Simulation summary

amorphous Fe₀.₅₃P₀.₂Cr₀.₁₈Zr₀.₀₉ / DFT (r2SCAN) (remark: a learned potential made the glass) / mass density: 6.73 g/cc
rosiaite-type MnSb₂O₆ / r2SCAN+U / largest local spin moment inside an integration sphere: 4.37 μ_B; vs experimental value: MnSb2O6 (P321): ordered moment = 4.12 μB (for Mn, 6 K, neutron powder diffraction)
ZrTi₂N₃ in P3̄m1, #164 / DFT (r2SCAN) / shear elastic modulus: 179 GPa / Young's modulus (Y): 442 GPa
Tl(0001)/C(111) (diamond structure) stack / r2SCAN+rVV10 (remark: this method failed its lab check) / separation work: 0.67 J/m^2 / W_ad (capped at 2γ_metal): 0.67 J/m^2 / equilibrium contact angle: 64 °
B12OS in R3m / hybrid DFT (HSE06) / calculated smallest direct gap: 3.42 eV
PdHg₄ in Im3̄m, #229 / DFT (r2SCAN) / n(Pd 4d) per atom summed over filled states: 9.5 / centre of gravity of the occupied Pd 4d states with respect to the Fermi energy: -3.06 eV / n(Hg 5d) per atom summed over filled states: 10 / centre of gravity of the occupied Hg 5d states with respect to the Fermi energy: -7.36 eV
Mn₂CuSnGe in Pmma, #51 / DFT (r2SCAN) / n(Mn 3d) per atom summed over filled states: 5.8 / centre of gravity of the occupied Mn 3d states with respect to the Fermi energy: -2.70 eV / n(Cu 3d) per atom summed over filled states: 9.7 / centre of gravity of the occupied Cu 3d states with respect to the Fermi energy: -3.10 eV / n(Sn 5s) per atom summed over filled states: 1.5 / centre of gravity of the occupied Sn 5s states with respect to the Fermi energy: -8.01 eV
PbZr3O4F6 in Fm-3m / DFT (r2SCAN) / frequency of the strongest IR mode: 374 1/cm / intensity of the strongest infrared line: 6485 km/mol / total integrated IR intensity: 9650 km/mol / highest LO frequency of the IR-active modes: 644 1/cm
Zr₂MoSi₂ in P4/mbm, #127 / DFT (r2SCAN) / Fermi-level DOS projected onto Zr 4d orbitals (per eV per Zr atom): 0.30 / Fermi-level DOS projected onto Mo 4d orbitals (per eV per Mo atom): 0.68 / Fermi-level DOS projected onto Si 3p orbitals (per eV per Si atom): 0.075
Mg₇In₂ in P3̄1m, #162 / DFT (r2SCAN) / shear elastic modulus: 19.5 GPa / Young's modulus (Y): 50.7 GPa / Poisson ratio (ν): 0.30 / ρ: 3.23 g/cc / bulk modulus under hydrostatic loading: 42.5 GPa / elastic anisotropy (universal index): 0.35
Cd3BeTe4 in P-43m, interstitial Te / r2SCAN+rVV10 with HSE06 band edges / E(+/0) - E_VBM: 0.35 eV / E_CBM - E(+/0): 1.75 eV / E(0/2-) - E_VBM: 1.58 eV / E_CBM - E(0/2-): 0.51 eV
C27H41NO8S in P1 / r2SCAN+rVV10 / S quadrupolar coupling magnitude: 33.7 MHz / highest S NQR frequency: 17.5 MHz